{"formula": "ZrMnNi6", "sg": "P4/mmm, No. 123", "xc": "r2SCAN meta-GGA", "magnetisation [T]": 0.71, "spin polarisation at Fermi level [%]": -53}
{"formula": "Ni2Nb9S6", "sg": "P-62m, No. 189", "xc": "r2SCAN meta-GGA", "states at the Fermi level per eV per atom of its element (Ni 3d)": 0.65, "states at the Fermi level per eV per atom of its element (Nb 4d)": 0.51, "states at the Fermi level per eV per atom of its element (S 3p)": 0.061}
{"formula": "interface between titanium digermanide and β-Ga2O3(100)", "xc": "r2SCAN meta-GGA", "interface energy [J/m²]": -1.41}
{"formula": "SrSeO3", "sg": "P2_1/c, No. 14", "case": "Sr vacancy, in the growth that favours it most", "xc": "r2SCAN+rVV10 with HSE06 band edges", "formation energy with Fermi level at valence band top (charge +1) [eV]": 3.58, "formation energy with Fermi level at valence band top (charge 0) [eV]": 3.93, "formation energy with Fermi level at valence band top (charge -1) [eV]": 4.35, "formation energy with Fermi level at valence band top (charge -2) [eV]": 6.01}
{"formula": "cubic Laves phase CaAl2", "xc": "r2SCAN meta-GGA", "states at the Fermi level [per eV per atom]": 0.41}
{"formula": "Ti4Mo", "sg": "I4/m, No. 87", "xc": "SevenNet-l3i5 (machine-learned potential)", "lowest optical phonon at the zone centre (negative if imaginary) [cm⁻¹]": 93.86}
{"formula": "FeUSe3", "sg": "Cmcm", "xc": "r2SCAN meta-GGA", "field gradient Vzz (Fe) [×10²¹ V/m²]": 11.3, "field gradient's asymmetry (Fe)": 0.36}
{"formula": "Fe2Ni5Rh4", "sg": "C2/m, No. 12", "xc": "r2SCAN meta-GGA", "mean Bader basin volume (Fe) [Å³]": 10.3, "mean Bader basin volume (Ni) [Å³]": 11.0, "mean Bader basin volume (Rh) [Å³]": 14.7}
{"formula": "BS2", "sg": "P2_1/c, No. 14", "xc": "r2SCAN+rVV10 shifted to the HSE06 gap", "onset of direct absorption at 1 per μm [eV]": 3.41, "calculated onset above band gap [eV]": 0.14, "onset of direct absorption at 10 per μm [eV]": 3.64, "direct absorption at 589 nm [per μm]": 0.00, "efficiency of an ideal solar cell 0.5 μm thick by direct absorption [%]": 1.6}
{"formula": "KPb(CO3)2", "sg": "C2/c, No. 15", "xc": "r2SCAN meta-GGA", "states at the Fermi level per eV per atom of its element (Pb 6s)": 0.61, "states at the Fermi level per eV per atom of its element (Pb 6p)": 0.026, "states at the Fermi level per eV per atom of its element (C 2p)": 0.015, "states at the Fermi level per eV per atom of its element (O 2p)": 0.26}
{"formula": "LaYO3", "sg": "C2", "xc": "r2SCAN meta-GGA", "calculated least direct gap [eV]": 3.96}
{"formula": "Fr2ZnF5", "sg": "P4/mmm, No. 123", "case": "+2% uniaxial strain along [110]", "xc": "DFT (PBEsol)", "remark": "doubtful: the average over energy may be far from the value at the Fermi level itself, and can even change the other way", "density of states within about 0.2 eV of the Fermi level [states/eV per atom]": 0.890}
{"formula": "CaSn5Te6", "sg": "C2/m, No. 12", "xc": "HSE06 with spin–orbit coupling", "undoped Seebeck coefficient with scattering by density of states (300 K) [μV/K]": 188, "undoped Seebeck coefficient with scattering by density of states (600 K) [μV/K]": 153, "undoped Seebeck coefficient with scattering by density of states (900 K) [μV/K]": 107}
{"formula": "chalcopyrite CdSnAs2", "xc": "r2SCAN+rVV10", "bulk modulus [GPa]": 58}
{"formula": "Tl3GaAlSb5", "sg": "Imm2, No. 44", "case": "+1.6% biaxial strain in the (010) plane, other dimensions held", "xc": "r2SCAN meta-GGA", "density of states within about 0.2 eV of the Fermi level [states/eV per atom]": 0.053, "energy relative to the unstrained cell [meV/atom]": 5.071, "mean in-plane stress, positive in tension [GPa]": 1.459}
{"formula": "glassy titanium-calcium-tungsten (70 at.% Ti, 24 at.% Ca and 6 at.% W)", "xc": "r2SCAN meta-GGA", "remark": "a learned potential made the glass; the alloy has partly unmixed; this method failed its lab check", "total thermal conductivity (600 K) [W/(m K)]": 7.56}
{"formula": "AgZn3InS5", "sg": "P1, No. 1", "case": "Ag-on-Zn antisite defect, site 1a at 0.5 0.34 0.01", "xc": "r2SCAN with HSE06 band edges", "remark": "further charges may be stable", "transition level above valence band (0/-1) [eV]": 0.62, "transition level below conduction band (0/-1) [eV]": 1.78}
{"formula": "SbAsSe2S", "sg": "P2_1/c, No. 14", "xc": "r2SCAN+rVV10", "density [g/cm³]": 4.79, "energy above competing phases [meV/atom]": 24, "cohesive energy [eV/atom]": 3.07}
{"formula": "PtZnGa2", "sg": "Cmcm, No. 63", "xc": "r2SCAN meta-GGA", "bulk modulus [GPa]": 109}
{"formula": "Mg2Ir3P", "sg": "R-3m", "xc": "r2SCAN meta-GGA", "remark": "metallic, and in good metals electrons carry most of the heat", "bulk over shear modulus": 2.26, "longitudinal sound speed [km/s]": 5.13, "transverse sound speed [km/s]": 2.70, "mean sound speed [km/s]": 3.02, "Debye temperature [K]": 364, "minimum lattice thermal conductivity [W/(m K)]": 0.96}
{"formula": "Nb3Ru4Ti", "sg": "I4/mmm, No. 139", "xc": "PET-OMat-S (machine-learned potential)", "lowest optical phonon at the zone centre (negative if imaginary) [cm⁻¹]": 100.5}
{"formula": "Li2O2", "sg": "Pnma, No. 62", "xc": "r2SCAN meta-GGA", "bulk modulus [GPa]": 82, "observed": "Li2O2 (P63/mmc): bulk modulus = 94.77 GPa (powder, synchrotron XRD in a diamond anvil cell to 57 GPa)"}
{"formula": "C22H15Cl2O6P", "sg": "P1, No. 1", "xc": "r2SCAN+rVV10", "shear modulus [GPa]": 5.2, "Young's modulus [GPa]": 13.6, "Poisson ratio": 0.31, "density [g/cm³]": 1.56, "hydrostatic bulk modulus [GPa]": 11.7, "universal anisotropy index": 2.6}
{"formula": "Cu3FeRh4O9", "sg": "P-6m2, No. 187", "case": "start: r²SCAN+U", "xc": "spin-polarised G0W0@r2SCAN+U", "margin from the conduction edge up to the lowest empty d level by G0W0 from r2SCAN+U [eV]": 0.00}
{"formula": "bixbyite In2O3", "case": "substitutional C impurity at the O site complexed with a substitutional Hf impurity at the In site", "xc": "HSE06 hybrid DFT", "remark": "C_O–Hf_In(+7) may not be converged", "metastable transition level above valence band (+7/+6) [eV]": 1.25, "metastable transition level below conduction band (+7/+6) [eV]": 1.35}
{"formula": "anticotunnite Li2O", "case": "substitutional Sb impurity at the O site", "xc": "r2SCAN, against HSE06's band edges", "peak of the defect's emission [eV]": 3.03, "defect's classical barrier to capture [eV]": 2.17}
{"formula": "Y3FeNi8", "sg": "R-3m, No. 166", "xc": "r2SCAN meta-GGA", "shear modulus [GPa]": 57.5, "Young's modulus [GPa]": 152, "Poisson ratio": 0.32, "density [g/cm³]": 7.63, "hydrostatic bulk modulus [GPa]": 139, "universal anisotropy index": 0.15}
{"formula": "BaLuF5", "sg": "P4/mmm, No. 123", "xc": "DFT (PBEsol)", "elastic constant C13 [GPa]": 57.47, "elastic constant C33 [GPa]": 132.8, "elastic constant C44 [GPa]": 44.21, "Poisson's ratio (Hill average)": 0.278, "longitudinal speed of sound in a polycrystal [km/s]": 4.805, "transverse speed of sound in a polycrystal [km/s]": 2.664}
{"formula": "NiRh3", "sg": "I4/mmm, No. 139", "xc": "r2SCAN meta-GGA", "volume [Å³/atom]": 13}
{"formula": "AgMg2InTe4", "sg": "I-42m, No. 121", "case": "Mg-on-In antisite defect, in the growth that favours it most", "xc": "r2SCAN+rVV10 with HSE06 band edges", "formation energy with Fermi level at valence band top (charge 0) [eV]": 1.14, "formation energy with Fermi level at valence band top (charge -1) [eV]": 1.29}
{"formula": "CdFe2Te4", "sg": "I-42m, No. 121", "xc": "r2SCAN meta-GGA", "bulk modulus [GPa]": 27}
{"formula": "MgNi4Zn", "sg": "F-43m, No. 216", "xc": "r2SCAN meta-GGA", "unscreened plasma energy of free electrons [eV]": 4.87, "lowest plasmon [eV]": 11.75, "plasmonic quality −ε1/ε2 at 633 nm": 0.52, "sunlight absorbed by an opaque piece [%]": 32, "daylight through a 10 nm film [%]": 26, "mean interband ε2 from 800 to 2500 nm": 34}